OsAl15C8 (space group P3m1) was studied in DFT-r2SCAN, where its mean atomic volume equals 13.0 Å³ per atom.

HfPd6Al (space group Cmmm) (P4/mmm order) was studied in PET-MAD-S 1.6 (machine-learned potential), where its mean atomic volume equals 15.2 Å³ per atom.

Within DFT-r2SCAN, tetragonal MnCoGa (space group I4mm, No. 107) is found to have a mean atomic volume of 12.8 Å³ per atom.

trigonal TiPt2S3Se3 (space group P3m1, No. 156) was studied in HSE06+D3, where its mean atomic volume equals 20.7 Å³ per atom.

Within DFT-r2SCAN, Ca2CN2I2 (space group C2/m) is found to have a mean atomic volume of 26.5 Å³ per atom.

rhombohedral LaAlO3 (space group R-3c, No. 167) was studied in optB88-vdW, where its mean atomic volume equals 11.1 Å³ per atom. Measurements on LaAlO3 (R-3c) find a volume of 11.05 Å³/atom (diffraction).

Within r²SCAN+U, Cu6CrO8 (space group Pm-3) is found to have a mean atomic volume of 10.4 Å³ per atom.

trigonal MgCdZnO3 (space group P-3m1, No. 164) (-2% uniaxial strain parallel to [0001]) was studied in MACE-MPA-0 (machine-learned potential), where its mean atomic volume equals 11.0 Å³ per atom.

Within r²SCAN+rVV10, C16H16N2OS (space group P-1) is found to have a mean atomic volume of 9.4 Å³ per atom.

c-Hf3N4 (+2.4% uniaxial strain parallel to [111]) was studied in HISS, where its mean atomic volume equals 10.8 Å³ per atom. Experiment gives unstrained Hf3N4 (I-43d) a volume of 10.75 Å³/atom (diffraction).

Within DFT-r2SCAN, monoclinic Ca2Cu2Al (space group C2/c, No. 15) is found to have a mean atomic volume of 21.1 Å³ per atom.

Rb2TlFeO4 (space group I-4) was studied in r²SCAN+U, where its mean atomic volume equals 18.6 Å³ per atom.

tetragonal LaBiOSe2 (space group P4/nmm, No. 129) was studied in vdW-DF3-opt2, where its mean atomic volume equals 25.0 Å³ per atom.

tetragonal CoNi3 (space group I4/mmm, No. 139) was studied in DFT-r2SCAN, where its mean atomic volume equals 10.6 Å³ per atom.

calcite-type VBO3 was studied in r²SCAN+U+rVV10, where its mean atomic volume equals 8.9 Å³ per atom. Experimentally, it has a volume of 8.64 Å³/atom (diffraction).

orthorhombic Tb2ReB6 (space group Pbam, No. 55) was studied in DFT-r2SCAN, where its mean atomic volume equals 10.9 Å³ per atom.

hexagonal CmF3 (space group P63/mmc, No. 194) was studied in DFT-r2SCAN, where its mean atomic volume equals 12.9 Å³ per atom.

hexagonal Li2TlBi (space group P63/mmc, No. 194) was studied in r²SCAN+rVV10, where its mean atomic volume equals 22.5 Å³ per atom.

monoclinic TiGeO4 (space group Cm, No. 8) was studied in LAK, where its mean atomic volume equals 11.6 Å³ per atom.

Fe2P (space group P-62m) was studied in BLYP, where its mean atomic volume equals 11.7 Å³ per atom. In the lab, Fe2P (P-62m) shows a volume of 11.46 Å³/atom (295 K, diffraction).

monoclinic ordered KTe0.5Se1.5 (space group P21/c, No. 14) was studied in r²SCAN+rVV10, where its mean atomic volume equals 32.7 Å³ per atom.

monoclinic ordered Cs0.5Rb0.5AuTeSe2 (space group C2, No. 5) was studied in PET-OMat-S+D3(BJ) (machine-learned potential), where its mean atomic volume equals 31.4 Å³ per atom.

Within PET-MAD-S 1.6 (machine-learned potential), AgAu6In (space group P-6m2) is found to have a mean atomic volume of 18.2 Å³ per atom.

trigonal ScAlWO6 (space group P-31c, No. 163) was studied in PET-OMat-S (machine-learned potential), where its mean atomic volume equals 10.8 Å³ per atom.

Within DFT-r2SCAN, tetragonal Lu15InV16O64 (space group I-4m2, No. 119) is found to have a mean atomic volume of 12.7 Å³ per atom.

wulfenite (PbMoO4) (space group I41/a, No. 88) was studied in DFT-HSE06, where its mean atomic volume equals 15.2 Å³ per atom. As measured, it has a volume of 14.90 Å³/atom (diffraction).

monoclinic C5H11NO5 (space group Cc, No. 9) was studied in r²SCAN+rVV10, where its mean atomic volume equals 8.0 Å³ per atom. In the lab, it shows a volume of 8.36 Å³/atom (122 K, diffraction).

monoclinic CAsF5N2OTe2 (space group P21/c, No. 14) was studied in r²SCAN+D3(BJ), where its mean atomic volume equals 16.1 Å³ per atom.

TaIn (space group P213) was studied in DFT-HSE06, where its mean atomic volume equals 20.0 Å³ per atom.

Within SCAN, tetragonal Al3P2As (space group I-4m2, No. 119) is found to have a mean atomic volume of 21.2 Å³ per atom.

Within HSE06+D3, orthorhombic Cl (space group Cmce, No. 64) (at a pressure of 8 GPa) is found to have a mean atomic volume of 20.2 Å³ per atom. In experiments on Cl (Cmce) at ambient pressure, the volume is 29.12 Å³/atom (160 K, diffraction).

monoclinic CdInGaSe2Te2 (space group C2, No. 5) (+2.4% uniaxial strain parallel to [001]) was studied in MACE-MPA-0 (machine-learned potential), where its mean atomic volume equals 32.7 Å³ per atom.